{"compound": "CsCl-type PdIn", "method": "DFT-PBEsol", "average linear thermal expansion coefficient at 300 K [×10⁻⁶ K⁻¹]": 17.02, "macroscopic Grüneisen parameter at 300 K": 2.955, "constant-pressure heat capacity at 300 K [J/(mol K)]": 51.36, "entropy (298.15 K) [J/(mol K)]": 88.76}
{"compound": "BaAlSiH", "space_group": "Cm", "method": "DFT-PBEsol", "average linear thermal expansion coefficient at 300 K [×10⁻⁶ K⁻¹]": 11.54, "macroscopic Grüneisen parameter at 300 K": 1.148, "constant-pressure heat capacity at 300 K [J/(mol K)]": 74.36, "entropy (298.15 K) [J/(mol K)]": 95.16}
{"compound": "rock-salt potassium fluoride (KF)", "method": "DFT-PBE", "average linear thermal expansion coefficient at 300 K [×10⁻⁶ K⁻¹]": 35.53, "macroscopic Grüneisen parameter at 300 K": 1.608, "constant-pressure heat capacity at 300 K [J/(mol K)]": 49.90, "entropy (298.15 K) [J/(mol K)]": 68.70, "experiment": "linear thermal expansion coefficient = 31.4 10⁻⁶/K (cubic), Grüneisen parameter = 1.5, heat capacity = 49.04 J/(mol K) (298 K), standard entropy = 66.57 J/(mol K) (298 K)"}
{"compound": "IrRh₃", "space_group": "Pm-3m, cubic", "method": "DFT-PBEsol", "average linear thermal expansion coefficient at 300 K [×10⁻⁶ K⁻¹]": 7.197, "macroscopic Grüneisen parameter at 300 K": 2.342, "constant-pressure heat capacity at 300 K [J/(mol K)]": 98.84, "entropy (298.15 K) [J/(mol K)]": 127.00}
{"compound": "RuIr", "space_group": "P4/mmm, tetragonal", "method": "DFT-PBEsol", "average linear thermal expansion coefficient at 300 K [×10⁻⁶ K⁻¹]": 6.476, "macroscopic Grüneisen parameter at 300 K": 2.461, "constant-pressure heat capacity at 300 K [J/(mol K)]": 49.18, "entropy (298.15 K) [J/(mol K)]": 64.36}
{"compound": "fcc Ir", "space_group": "Fm-3m", "method": "DFT-PBEsol", "average linear thermal expansion coefficient at 300 K [×10⁻⁶ K⁻¹]": 6.096, "macroscopic Grüneisen parameter at 300 K": 2.440, "constant-pressure heat capacity at 300 K [J/(mol K)]": 24.87, "entropy (298.15 K) [J/(mol K)]": 35.19, "experiment": "linear thermal expansion coefficient = 6.6 10⁻⁶/K (polycrystal, 291 to 373 K), Grüneisen parameter = 2.39, heat capacity = 26 J/(mol K) (291 to 373 K), standard entropy = 35.505 J/(mol K) (fcc, 298 K)"}
{"compound": "zinc-blende ZnSe", "space_group": "F-43m, cubic", "method": "DFT-PBEsol", "average linear thermal expansion coefficient at 300 K [×10⁻⁶ K⁻¹]": 7.383, "macroscopic Grüneisen parameter at 300 K": 0.828, "constant-pressure heat capacity at 300 K [J/(mol K)]": 47.54, "entropy (298.15 K) [J/(mol K)]": 72.28, "experiment": "linear thermal expansion coefficient = 7 10⁻⁶/K (300 K), Grüneisen parameter = 0 (zincblende, low-temperature limit, from thermal expansion), heat capacity = 49 J/(mol K) (sphalerite), standard entropy = 71.1 J/(mol K) (cubic, 298 K)"}
{"compound": "LaZn", "space_group": "Pm-3m", "method": "DFT-PBEsol", "average linear thermal expansion coefficient at 300 K [×10⁻⁶ K⁻¹]": 11.44, "macroscopic Grüneisen parameter at 300 K": 1.097, "constant-pressure heat capacity at 300 K [J/(mol K)]": 50.96, "entropy (298.15 K) [J/(mol K)]": 95.96}
{"compound": "AlB2-type MgB2", "space_group": "P6/mmm", "method": "DFT-PBEsol", "average linear thermal expansion coefficient at 300 K [×10⁻⁶ K⁻¹]": 8.208, "macroscopic Grüneisen parameter at 300 K": 1.272, "constant-pressure heat capacity at 300 K [J/(mol K)]": 49.35, "entropy (298.15 K) [J/(mol K)]": 34.38, "experiment": "linear thermal expansion coefficient = 8.3 10⁻⁶/K (298 K, approximate value), heat capacity = 11.43 cal/(mol K) (293 K), standard entropy = 8.6 cal/(mol K) (298 K)"}
{"compound": "palladium (Pd)", "space_group": "Fm-3m, cubic", "system": "at 6 GPa", "method": "PET-OMAD-S (machine-learned potential)", "average linear thermal expansion coefficient at 300 K [×10⁻⁶ K⁻¹]": 9.100, "macroscopic Grüneisen parameter at 300 K": 2.188, "constant-pressure heat capacity at 300 K [J/(mol K)]": 24.08, "entropy (298.15 K) [J/(mol K)]": 33.76, "experiment": "Pd (Fm-3m) at ambient pressure: heat capacity = 25.8 J/(mol K) (273 to 373 K, mean, 99.5% commercial purity), standard entropy = 37.6 J/(mol K) (298.15 K, evaluated compilation); Pd (close-packed, Fm-3m) at ambient pressure: Grüneisen parameter = 2.2; Pd (fcc, Fm-3m) at ambient pressure: linear thermal expansion coefficient = 11.8 10⁻⁶/K (293 K)"}
{"compound": "cubic zinc telluride (ZnTe)", "method": "DFT-PBEsol", "average linear thermal expansion coefficient at 300 K [×10⁻⁶ K⁻¹]": 7.846, "macroscopic Grüneisen parameter at 300 K": 0.835, "constant-pressure heat capacity at 300 K [J/(mol K)]": 48.36, "entropy (298.15 K) [J/(mol K)]": 81.96, "experiment": "linear thermal expansion coefficient = 8.36 10⁻⁶/K (zinc blende), Grüneisen parameter = 0.07 (zincblende, low-temperature limit, from thermal expansion), heat capacity = 49.79 J/(mol K) (298 K), standard entropy = 81.94 J/(mol K) (298.15 K, adiabatic calorimetry)"}
{"compound": "Zn2SO", "space_group": "P-4m2", "method": "DFT-PBEsol", "average linear thermal expansion coefficient at 300 K [×10⁻⁶ K⁻¹]": 6.071, "macroscopic Grüneisen parameter at 300 K": 0.796, "constant-pressure heat capacity at 300 K [J/(mol K)]": 86.84, "entropy (298.15 K) [J/(mol K)]": 106.16}
{"compound": "Y₃ScNi₄Bi₄", "space_group": "P-43m, cubic", "method": "PET-OMAD-S (machine-learned potential)", "average linear thermal expansion coefficient at 300 K [×10⁻⁶ K⁻¹]": 11.55, "macroscopic Grüneisen parameter at 300 K": 1.614, "constant-pressure heat capacity at 300 K [J/(mol K)]": 292.0, "entropy (298.15 K) [J/(mol K)]": 444.5}
{"compound": "B1 cesium fluoride (CsF)", "method": "DFT (LDA)", "average linear thermal expansion coefficient at 300 K [×10⁻⁶ K⁻¹]": 25.33, "macroscopic Grüneisen parameter at 300 K": 1.605, "constant-pressure heat capacity at 300 K [J/(mol K)]": 50.08, "entropy (298.15 K) [J/(mol K)]": 87.96, "experiment": "linear thermal expansion coefficient = 31.7 10⁻⁶/K, Grüneisen parameter = 1.49 (expansion), heat capacity = 51.1 J/(mol K) (298 K), standard entropy = 92.8 J/(mol K) (298.15 K, evaluated compilation)"}
{"compound": "rock-salt potassium hydride (KH)", "method": "PET-OMAD-S (machine-learned potential)", "remark": "doubtful", "average linear thermal expansion coefficient at 300 K [×10⁻⁶ K⁻¹]": 44.79, "macroscopic Grüneisen parameter at 300 K": 1.371, "constant-pressure heat capacity at 300 K [J/(mol K)]": 39.58, "entropy (298.15 K) [J/(mol K)]": 52.54, "experiment": "linear thermal expansion coefficient = 39 10⁻⁶/K (293 to 673 K), heat capacity = 37.91 J/(mol K) (B1, 298 K)"}
{"compound": "rock-salt sodium iodide (NaI)", "method": "PET-OMAD-S (machine-learned potential)", "average linear thermal expansion coefficient at 300 K [×10⁻⁶ K⁻¹]": 44.44, "macroscopic Grüneisen parameter at 300 K": 1.693, "constant-pressure heat capacity at 300 K [J/(mol K)]": 52.32, "entropy (298.15 K) [J/(mol K)]": 99.26, "experiment": "linear thermal expansion coefficient = 44.7 10⁻⁶/K (300 K), Grüneisen parameter = 1.59 (298.15 K, thermodynamic), heat capacity = 52.1 J/(mol K) (298 K), standard entropy = 98.53 J/(mol K) (298 K)"}